Calculated properties

r2SCAN run on tetragonal KBa2Bi2O7 (space group I4mm, #107) finished: mean net atomic charge of K from Bader analysis = 0.84 e, mean net atomic charge of Ba from Bader analysis = 1.60 e, mean net atomic charge of Bi from Bader analysis = 2.38 e, mean net atomic charge of O from Bader analysis = -1.26 e
r2SCAN run on monoclinic Sr2PuO5 (space group C2/c, #15) finished: magnitude of the spin contribution to the plutonium magnetic moment in the presence of SOC = 1.75 μ_B
r²SCAN+rVV10 and r²SCAN run on orthorhombic BiInS3 (space group Ama2, #40) finished: electron Fröhlich coupling constant = 0.982, polaronic binding energy of a conduction electron = 30 meV, conduction-band polaron mass = 0.43 m0, average energy of the polar longitudinal-optic modes = 30 meV
r2SCAN run on (100)-oriented CsCl-type LaCd surface finished: surface energy σ = 0.97 J/m2
r²SCAN+rVV10 shifted to the HSE06 gap run on triclinic CuH10As4O16 (space group P-1, #2) finished: n at 589 nm along the indicatrix axis 4° from the crystallographic c axis = 1.61, RI at 589 nm (vibration direction 38° from b) = 1.63, RI at 589 nm (vibration direction 39° from a) = 1.67
r2SCAN run on monoclinic Cs2NaAsO4 (space group P21/m, #11) finished: K/μ = 2.17, longitudinal acoustic velocity = 3.57 km s⁻¹, shear wave velocity = 1.91 km s⁻¹, mean acoustic wave velocity = 2.13 km s⁻¹, characteristic Debye temperature Θ = 237 K, lower limit of lattice thermal conductivity = 0.57 W m⁻¹ K⁻¹
r2SCAN run on orthorhombic LaCrB4 (space group Pbam, #55) finished: absolute value of eQV_zz/h at the chromium nucleus = 9.79 MHz, highest nuclear quadrupole resonance frequency of chromium = 4.92 MHz
r2SCAN run on tetragonal tritin tetroxide (space group P42/mbc, #135), calculated at 600 K finished: lattice thermal conductivity κ_L = 3.4 W m⁻¹ K⁻¹, isotope-pure lattice thermal conductivity (LTC) = 3.4 W m⁻¹ K⁻¹, polycrystalline lattice thermal conductivity (100 nm grain size) = 2.4 W m⁻¹ K⁻¹, thermal diffusivity of the lattice = 1.4 mm²/s, C_V/V = 2.34 MJ/(m³ K), anharmonic phonon linewidth as a percentage of phonon frequency (weighted by heat capacity) = 3.9
r²SCAN+rVV10 run on rhombohedral Ra2AsCl (space group R-3m, #166) finished: in-plane (ab) electron effective mass = 0.49 m0, effective electron mass in the c direction = 0.45 m0
r²SCAN with HSE06 band edges run on monoclinic Sr2Ge3O8 (space group C2/m, #12), vacant Ge site, Wyckoff position 4h (0, 0.26, 0.5) finished: unpaired-spin count for q = -4 = 0.00
r2SCAN run on tetragonal V2Ni9Ge (space group P4/mmm, #123) finished: nearest-neighbour bond length d(V–Ni) = 2.46 Å, minimum Ni–Ni interatomic distance = 2.48 Å, nearest-neighbour bond length d(Ni–Ge) = 2.49 Å
BLYP run on orthorhombic Ba2Sc2S5 (space group Ima2, #46) finished: m_e* = 0.42 m0
HSE06 run on Mg7Ta16SbO48 (space group Fmmm) finished: total magnetic moment per atom = 0.00 μB/atom
r²SCAN+U+rVV10 run on cubic Rb2NiMnBr6 (space group Fm-3m, #225) finished: total magnetic moment per atom = 0.30 μB/atom
r²SCAN+rVV10 run on (111)-oriented triclinic C9H7BrCuN3O2 surface (space group P-1, #2), CNH2Br termination above CuC4N2H finished: surface energy σ = 0.16 J/m2
r2SCAN run on Mg2PSe (space group Cmmm) finished: slope of E_g versus pressure = 33.1 meV/GPa, computed slope of E_g versus the natural logarithm of volume = -1.95 eV, computed dE_g^dir/d ln V = -1.82 eV, bulk modulus = 58.8 GPa
r²SCAN+rVV10 run on trigonal Au4In3Sn2Sb (space group P3m1, #156) finished: rigidity modulus = 15 GPa, Young's modulus = 41 GPa
r²SCAN+rVV10 run on trigonal ThSnI6 (space group P-31c, #163) finished: computed band gap = 2.04 eV
r²SCAN + SOC run on monoclinic InSiS3 (space group C2/m, #12), electrons in the conduction band finished: highest power factor normalised by the relaxation time at 300 K = 12 ×10¹⁰ W/(m K² s), highest power factor normalised by the relaxation time at 600 K = 35 ×10¹⁰ W/(m K² s), highest power factor normalised by the relaxation time at 900 K = 57 ×10¹⁰ W/(m K² s)
r²SCAN + SOC run on Co3Si (space group I4/mcm) finished: magnetization due to electron spin = 0.26 T
HSE06 run on F-43m BeTe(110) on F-43m SiGe(110), fit 2 (remark: this method missed its lab check) finished: valence band lineup (BeTe measured from SiGe) = -0.62 eV, conduction band lineup (BeTe measured from SiGe) = 0.73 eV
r2SCAN run on rhombohedral FeInO3 (space group R3m, #160) finished: volume per atom = 11.8 Å3/atom; vs experimental value: FeInO3 (P63/mmc): volume 11.67 Å³/atom (296 K, diffraction)
r²SCAN+rVV10 run on rhombohedral ordered HgTe0.8S0.2 (space group R3m, #160) finished: compression modulus = 45 GPa
r²SCAN with HSE06 band edges run on Zn2GeSiN4 (space group P21), interstitial H finished: (-/+) level relative to the valence band maximum = 3.34 eV, (-/+) level's depth below the conduction band minimum = 0.82 eV
HISS+SOC run on cubic HfNi4Cd (space group F-43m, #216) finished: average DOS within approximately ±0.2 eV of the Fermi level = 0.458 states/eV per atom
r²SCAN+rVV10 run on amorphous In22.5Si7.7Ga4.1W2.6O63.1 (remark: a learned potential made the glass) finished: optical relative permittivity ε_opt = 3.85, relative permittivity ε_r (static) = 13.4
r2SCAN run on cubic LiPdPt6 (space group Fm-3m, #225) finished: plasma energy ħω_p = 6.28 eV, square root of the mean-square Fermi velocity = 4.46 ×10⁵ m/s, ρλ = 6.47 ×10⁻¹⁶ Ω m²
r2SCAN run on Pr3Si2 (space group P4/mbm) finished: elastic stiffness C11 = 123 GPa, elastic stiffness C12 = 44.5 GPa, elastic stiffness C13 = 39.4 GPa, elastic stiffness C33 = 97.4 GPa, elastic stiffness C44 = 45.9 GPa, elastic stiffness C66 = 29.5 GPa
r²SCAN+rVV10 with HSE06 band edges run on InGa3N4(010) [wurtzite (11-20)]/AlN(10-10) heterostructure finished: valence band lineup (InGa3N4 measured from AlN) = 0.74 eV, conduction band lineup (InGa3N4 measured from AlN) = -2.71 eV
r2SCAN run on tetragonal CaMg4Ga2 (space group P42/mnm, #136) finished: ε_1 at 633 nm = -12, absorptive part ε_2 of the complex permittivity for 633 nm light = 24
r²SCAN+rVV10 run on BaPtAs (space group P213) finished: rigidity modulus = 25 GPa, Young's modulus = 68 GPa
PET-OMat-S (machine-learned potential) run on monoclinic AgCoI4 (space group C2, #5) finished: maximum zone-centre phonon frequency ω_max of the modelled cell = 222.1 cm^-1